Task: estimate the r2SCAN+rVV10 result for Heusler ZrCu2Al (Fm-3m) (remark: doubtful: it includes the strain energy of another functional's geometry).
Answer: ΔEf -0.39 eV per atom

In experiments on LaAlO3 (R-3c) at ambient pressure, the volume is 11.05 Å³/atom (diffraction).
Q: What does PBEsol give for rhombohedral perovskite LAO (under 2 GPa pressure)?
A: The V/N is 10.7 Å^3/atom.

Q: What does r2SCAN give for FeCo2Ni3P3 (Amm2)?
A: The largest atom-resolved magnetic moment is 1.53 μB, the saturation magnetisation μ_0M_s is 0.16 T, the magnitude of the spin polarization at the Fermi level is 57 % and the energy by which FM order is favored over the best competing order is 20 meV per magnetic atom.

Q: What does PBE0 give for NaCaAlF6 (P321)?
A: The calculated smallest direct band-gap energy Eg,dir is 10.27 eV, the ρ_calc is 2.87 g/cm3 and the formation energy with respect to competing phases is -10 meV per atom.

Task: estimate the r2SCAN+rVV10 result for ScNiGe (Pnma).
Answer: ΔEf -0.87 eV per atom

Q: What does r2SCAN give for LiTl2GaF6 (Fm-3m)?
A: The static dielectric constant ε0 is 23.2.

Task: estimate the the Bethe-Salpeter equation (on r2SCAN's bands) result for elpasolite cesium sodium scandium chloride.
Answer: BSE binding energy of the lowest singlet exciton 1.919 eV, energy of the first bright exciton relative to the lowest singlet exciton 403 meV, total oscillator strength f_tot of the first bright exciton 1.33 per nm³ and exciton singlet–triplet splitting 130.7 meV

Q: What does r2SCAN give for LaMg2Ni9 (R-3m)?
A: The V/N is 13.4 Å^3/atom.